In experiments on CaSe (Fm-3m), the heat capacity is 48.1 J/(mol K) (B1, 298.15 K) and the standard entropy is 67 J/(mol K) (single crystal, 298 K). Calculations on rock-salt CaSe (Fm-3m) with PET-OMAD-S (machine-learned potential) yield a mean coefficient of linear thermal expansion at room temperature of 15.14 10⁻⁶/K, a thermodynamic Grüneisen parameter γth at room temperature of 1.405, an isobaric heat capacity at room temperature of 48.54 J/(mol K) and an absolute entropy at 298.15 K of 70.62 J/(mol K).

Experimentally, Li (Im-3m) has a Grüneisen parameter of 0.81 and a standard entropy of 29.1 J/(mol K) (298.15 K, evaluated compilation). Experimentally, Li (bcc, Im-3m) has a linear thermal expansion coefficient of 47 10⁻⁶/K and a heat capacity of 24.7 J/(mol K) (298 K). Calculations on Li (Fm-3m) with PET-OMAD-S (machine-learned potential) yield a mean coefficient of linear thermal expansion at room temperature of 36.55 10⁻⁶/K, a thermodynamic Grüneisen parameter γth at room temperature of 0.793, an isobaric heat capacity at room temperature of 23.19 J/(mol K) and an absolute entropy at 298.15 K of 26.43 J/(mol K).

With DFT (PBEsol), we obtain for zinc-blende beryllium selenide (BeSe) (F-43m) a mean coefficient of linear thermal expansion at room temperature of 6.744 10⁻⁶/K, a thermodynamic Grüneisen parameter γth at room temperature of 0.834, an isobaric heat capacity at room temperature of 39.54 J/(mol K) and an absolute entropy at 298.15 K of 43.32 J/(mol K).

Calculations on AlInSb2 (P-4m2) with DFT (PBEsol) yield a mean coefficient of linear thermal expansion at room temperature of 4.572 10⁻⁶/K, a thermodynamic Grüneisen parameter γth at room temperature of 0.539, an isobaric heat capacity at room temperature of 94.28 J/(mol K) and an absolute entropy at 298.15 K of 155.16 J/(mol K).

With PET-OMAD-S (machine-learned potential), we obtain for B2 IrAl (Pm-3m) (at 10 GPa) a mean coefficient of linear thermal expansion at room temperature of 7.067 10⁻⁶/K, a thermodynamic Grüneisen parameter γth at room temperature of 2.067, an isobaric heat capacity at room temperature of 44.34 J/(mol K) and an absolute entropy at 298.15 K of 51.20 J/(mol K).

Experiment gives TiC (Fm-3m) a linear thermal expansion coefficient of 7.4 10⁻⁶/K (mean value), a heat capacity of 33.51 J/(mol K) (298 K) and a standard entropy of 24.23 J/(mol K) (298 K). Calculations on rock-salt TiC (Fm-3m) with DFT (PBEsol) yield a mean coefficient of linear thermal expansion at room temperature of 5.562 10⁻⁶/K, a thermodynamic Grüneisen parameter γth at room temperature of 1.564, an isobaric heat capacity at room temperature of 34.18 J/(mol K) and an absolute entropy at 298.15 K of 23.80 J/(mol K).

Calculations on B2 YZn (Pm-3m) with DFT (PBEsol) yield a mean coefficient of linear thermal expansion at room temperature of 12.14 10⁻⁶/K, a thermodynamic Grüneisen parameter γth at room temperature of 1.278, an isobaric heat capacity at room temperature of 50.64 J/(mol K) and an absolute entropy at 298.15 K of 84.08 J/(mol K).

Calculations on AuGa2 (Fm-3m) with PET-OMAD-S (machine-learned potential) yield a mean coefficient of linear thermal expansion at room temperature of 15.57 10⁻⁶/K, a thermodynamic Grüneisen parameter γth at room temperature of 1.838, an isobaric heat capacity at room temperature of 74.46 J/(mol K) and an absolute entropy at 298.15 K of 127.68 J/(mol K).

With PET-OMAD-S (machine-learned potential), we obtain for B4Sb3P (P-43m) a mean coefficient of linear thermal expansion at room temperature of 3.511 10⁻⁶/K, a thermodynamic Grüneisen parameter γth at room temperature of 0.638, an isobaric heat capacity at room temperature of 145.76 J/(mol K) and an absolute entropy at 298.15 K of 155.44 J/(mol K).

With DFT (PBEsol), we obtain for zinc-blende boron antimonide (BSb) a mean coefficient of linear thermal expansion at room temperature of 4.494 10⁻⁶/K, a thermodynamic Grüneisen parameter γth at room temperature of 0.832, an isobaric heat capacity at room temperature of 37.36 J/(mol K) and an absolute entropy at 298.15 K of 41.32 J/(mol K).

Calculations on HfScCo4Si4 (Cmmm) with DFT (PBEsol) yield a mean coefficient of linear thermal expansion at room temperature of 7.700 10⁻⁶/K, a thermodynamic Grüneisen parameter γth at room temperature of 1.601, an isobaric heat capacity at room temperature of 217.5 J/(mol K) and an absolute entropy at 298.15 K of 229.9 J/(mol K).

In the lab, RbBr (Fm-3m) shows a linear thermal expansion coefficient of 36.98 10⁻⁶/K (rock-salt, single crystal, 270 K, interferometry), a Grüneisen parameter of 1.37 (298.15 K, thermodynamic), a heat capacity of 52.84 J/(mol K) (298 K) and a standard entropy of 110 J/(mol K) (298.15 K, evaluated compilation). Calculations on rock-salt RbBr (Fm-3m) with DFT (PBEsol) yield a mean coefficient of linear thermal expansion at room temperature of 39.70 10⁻⁶/K, a thermodynamic Grüneisen parameter γth at room temperature of 1.624, an isobaric heat capacity at room temperature of 52.26 J/(mol K) and an absolute entropy at 298.15 K of 108.22 J/(mol K).

In the lab, Re (P63/mmc) shows a Grüneisen parameter of 2.44, a heat capacity of 26.1 J/(mol K) (273 to 373 K, mean over 0-100 C) and a standard entropy of 36.86 J/(mol K) (298 K). In the lab, Re (hcp, P63/mmc) shows a linear thermal expansion coefficient of 6.66 10⁻⁶/K (293 K). Calculations on rhenium (Re) (Fm-3m) with PET-OMAD-S (machine-learned potential) yield a mean coefficient of linear thermal expansion at room temperature of 8.155 10⁻⁶/K, a thermodynamic Grüneisen parameter γth at room temperature of 3.270, an isobaric heat capacity at room temperature of 24.78 J/(mol K) and an absolute entropy at 298.15 K of 39.06 J/(mol K).

In the lab, HgS (F-43m) shows a linear thermal expansion coefficient of 7.7 10⁻⁶/K (zincblende, 300 K), a heat capacity of 48.8 J/(mol K) (sphalerite, 300 K) and a standard entropy of 19.9 cal/(mol K) (metacinnabar). With DFT (PBE), we obtain for metacinnabar (mercury(II) sulfide) (HgS) a mean coefficient of linear thermal expansion at room temperature of 6.579 10⁻⁶/K, a thermodynamic Grüneisen parameter γth at room temperature of 0.684, an isobaric heat capacity at room temperature of 47.56 J/(mol K) and an absolute entropy at 298.15 K of 90.38 J/(mol K).

Experimentally, SrS (Fm-3m) has a linear thermal expansion coefficient of 14 10⁻⁶/K (rock salt, 298 K), a heat capacity of 48.7 J/(mol K) (298 K) and a standard entropy of 68.2 J/(mol K) (cubic, 298 K). With DFT (PBE), we obtain for rock-salt strontium monosulfide (SrS) a mean coefficient of linear thermal expansion at room temperature of 14.54 10⁻⁶/K, a thermodynamic Grüneisen parameter γth at room temperature of 1.496, an isobaric heat capacity at room temperature of 48.40 J/(mol K) and an absolute entropy at 298.15 K of 69.90 J/(mol K).

Calculations on antiperovskite Ca3NBi (Pm-3m) with DFT (PBEsol) yield a mean coefficient of linear thermal expansion at room temperature of 13.18 10⁻⁶/K, a thermodynamic Grüneisen parameter γth at room temperature of 1.406, an isobaric heat capacity at room temperature of 116.05 J/(mol K) and an absolute entropy at 298.15 K of 158.50 J/(mol K).